Calculated properties

Formula, Symmetry, Case, Theory, Remark, Result, lab value
CaTi₂IrO₈, Cmmm, -, r2SCAN, -, stiffness coefficient c11 434 GPa; stiffness coefficient c12 45.0 GPa; stiffness coefficient c13 194 GPa; stiffness coefficient c22 361 GPa; stiffness coefficient c23 62.9 GPa; stiffness coefficient c33 356 GPa, -
TaCrMn (110), Imma, "terminated by Ta over CrMn and, on the other side, terminated by CrMn over Ta", r2SCAN, -, average surface energy 2.84 J m⁻²; mean surface stress (f_xx + f_yy)/2 (tension positive) -0.7 N/m, -
RbAuSe₂S, C2/c, -, r2SCAN+rVV10, -, calculated smallest direct gap 1.72 eV; bandgap calculated with spin–orbit coupling (SOC) 1.53 eV, -
Sr₅InS₆, C2/m, -, r2SCAN+rVV10, -, electron effective mass 7.50 m_0, -
La(CN₂)F, Cmcm, "missing lanthanum atom, chemical potential limit: equilibrium with host decomposition phases", r2SCAN with HSE06 band edges, further charges may be stable, defect formation enthalpy with the Fermi energy at midgap 6.33 eV, -
Sr₅CaAs₄P₂, Amm2, -, TM, doubtful: the gap is so narrow that the bands may be inverted, electron effective mass 0.21 m_0, -
HfTiZn, P4/nmm, -, HSE06, doubtful: it relaxed to a cell whose proportions differ from the given one's by over 8%, frequency of the lowest Γ-point optical mode (negative values denote imaginary frequencies) 64.01 cm^-1, -
wurtzite gallium phosphide, -, -, r2SCAN, -, cell parameter a 3.842 Å; c lattice constant 6.337 Å; ρ 4.128 g cm⁻³; mean nearest-neighbor separation 2.358 Å; average distance between Ga and its 4 nearest neighbours 2.361 Å, "GaP (F-43m): density 4.1297 g/cm³ (single crystal, 300 K); GaP (P63mc): a = 3.839, c = 6.34 Å (nanostructure, powder X-ray diffraction)"
Cd₃Se₂Te, Pmm2, -, M05, -, calculated lowest direct band-gap energy E_dir 2.394 eV, -
WIrGe, F4̄3m, -, r2SCAN, -, electron-phonon interaction constant lambda 0.750; electron MFP at room temperature 2.886 nm, -
PtCuAu, I4mm, -, r2SCAN, -, main component V_zz of the EFG tensor at Cu -0.54 ×10²¹ V/m²; Cu quadrupolar asymmetry parameter η_Q 0.00; Cu quadrupolar coupling constant C_Q (absolute value) 2.87 MHz; maximum copper nuclear quadrupole resonance (NQR) frequency 1.43 MHz, -
Cmcm TiSi2(010) on Fddd TiGe2(001), -, -, r2SCAN+rVV10, -, work of separation per unit area 3.21 J m⁻²; shortest distance across the interface 2.51 Å; ΔΦ (TiSi₂ relative to TiGe₂) -0.410 eV, -
PrPt₄B, P6/mmm, -, r2SCAN, -, real permittivity ε′ at 633 nm -4.0; imaginary dielectric function ε_2(633 nm) 25, -
MgZrO3, R3c, -, r2SCAN, signs depend on the cell's orientation, piezoelectric modulus d15 7.7 pC/N; piezoelectric modulus d22 2.6 pC/N; piezoelectric modulus d31 -1.1 pC/N; piezoelectric modulus d33 -1.4 pC/N, -
Pt₃Ag₃Au, P6₃/m, -, r2SCAN, -, unscreened free-carrier plasma energy ħω_p 4.34 eV; minimum unscreened plasma energy over polarizations 3.99 eV; lowest plasmon excitation energy 23.56 eV; Q_LSP (−ε′/ε″) at 633 nm 0.60; percentage of solar radiation absorbed by an opaque slab 32 %; luminous transmittance of a 10 nm thick film 26 %, -
In2HfS3, P21/m, -, HSE06 + SOC, -, "thermopower S (undoped, T = 300 K) -5 uV/K; thermopower S (undoped, T = 600 K) -22 uV/K; thermopower S (undoped, T = 900 K) -33 uV/K", -
SbB₃P₂As₂, P3m1, -, rMS-RPBEl, -, D(E) averaged from about 0.2 eV below to about 0.2 eV above E_F 0.116 states/eV per atom, -
RbTi2Br9, P2/c, "Ga on Ti's site, in equilibrium with the phases into which the crystal would decompose", r2SCAN+rVV10 with HSE06 band edges, -, formation energy E_f of the defect with charge +1 for a Fermi level at the top of the valence band 2.93 eV; formation energy E_f of the defect with charge 0 for a Fermi level at the top of the valence band 2.05 eV; formation energy E_f of the defect with charge -1 for a Fermi level at the top of the valence band 3.05 eV, -
Sc₄Co₂Ag, R3̄m, -, r2SCAN, -, stiffness coefficient c11 116 GPa; stiffness coefficient c12 59.9 GPa; stiffness coefficient c13 56.6 GPa; stiffness coefficient c33 112 GPa; stiffness coefficient c44 46.6 GPa; stiffness coefficient c14 15.0 GPa, -
Ca₂MgAsP, Cmc2₁, -, r2SCAN, -, spontaneous polarisation 15.3 μC cm⁻²; switching energy barrier ΔE (upper limit) 76.3 meV/atom; potential-well depth of the polar phase (upper limit) 76.3 meV/atom; upper bound on the theoretical polarization switching field 57.3 MV/cm; energy of the nonpolar reference structure relative to the polar phase 76.3 meV/atom, -
HZO, Pc, "complex of a gallium-for-hafnium substitution and an yttrium-for-hafnium substitution, ordered alloy", r2SCAN, the host may rearrange around Ga_Hf–Y_Hf(+2); the host may rearrange around Ga_Hf(+1); the host may rearrange around Y_Hf(+1), complex binding energy for (Ga_Hf–Y_Hf)•• formed from Ga_Hf• + Y_Hf• (energy released on pairing) 0.46 eV, -
HfV₂P (110), Cmcm, 12.6 Å thick layer, HSE06, -, work function φ 3.74 eV, -
WCrB₂, Amm2, -, r2SCAN, -, "normalized volume derivative of the magnetic moment, (V/M)(dM/dV) 2.88; bulk modulus of elasticity 293 GPa", -
MgGaAlS₄, I4̄, holes, r2SCAN + SOC, -, Seebeck coefficient S at room temperature and doping concentration 1e+18 cm⁻³ 794 uV/K; Seebeck coefficient S at room temperature and doping concentration 1e+19 cm⁻³ 596 uV/K; Seebeck coefficient S at room temperature and doping concentration 1e+20 cm⁻³ 398 uV/K; Seebeck coefficient S at room temperature and doping concentration 1e+21 cm⁻³ 203 uV/K, -
RaPd₂P₄ (211), I4/mmm, -, r2SCAN, "on (211), with the saddle 0.17 eV below the gas", DFT-r2SCAN reaction barrier for H₂S dissociation starting from the free molecule and clean surface 0.00 eV, -
Y₂CF₂, P3̄m1, conduction-band electrons, HSE06 + SOC, -, peak thermoelectric power factor per relaxation time at room temperature 12 ×10¹⁰ W/(m K² s); peak thermoelectric power factor per relaxation time at 600 K 34 ×10¹⁰ W/(m K² s); peak thermoelectric power factor per relaxation time at 900 K 61 ×10¹⁰ W/(m K² s), -
NaTl3Tc2O8, C2/m, -, r2SCAN, -, magnetization 0.095 T; spin polarization at the Fermi level 100 %, -
NaDyS₂, R3̄m, -, r2SCAN, -, effective mass of conduction electrons within the a–b plane 0.48 m_0; m_e* along c 0.72 m_0, -
cubic zirconia, Fm3̄m, conduction-band electrons, HSE06 + SOC, -, Seebeck coefficient S at room temperature and doping concentration 1e+18 cm⁻³ -553 uV/K; Seebeck coefficient S at room temperature and doping concentration 1e+19 cm⁻³ -356 uV/K; Seebeck coefficient S at room temperature and doping concentration 1e+20 cm⁻³ -169 uV/K; Seebeck coefficient S at room temperature and doping concentration 1e+21 cm⁻³ -50 uV/K, -
nitrogen, P6₃/mmc, -, rev-vdW-DF2, -, relative energy E_rel (reference: R3̄c structure) 7.70 meV/atom, -
Ti₅Fe₄Ir, P4/mmm, -, r2SCAN, -, magnetization 0.17 T; spin polarization at the Fermi level 7 %, -
KBiSSe (112̄0), R3m, 8.3 Å thick layer, HSE06, -, calculated electronic band gap 2.61 eV, -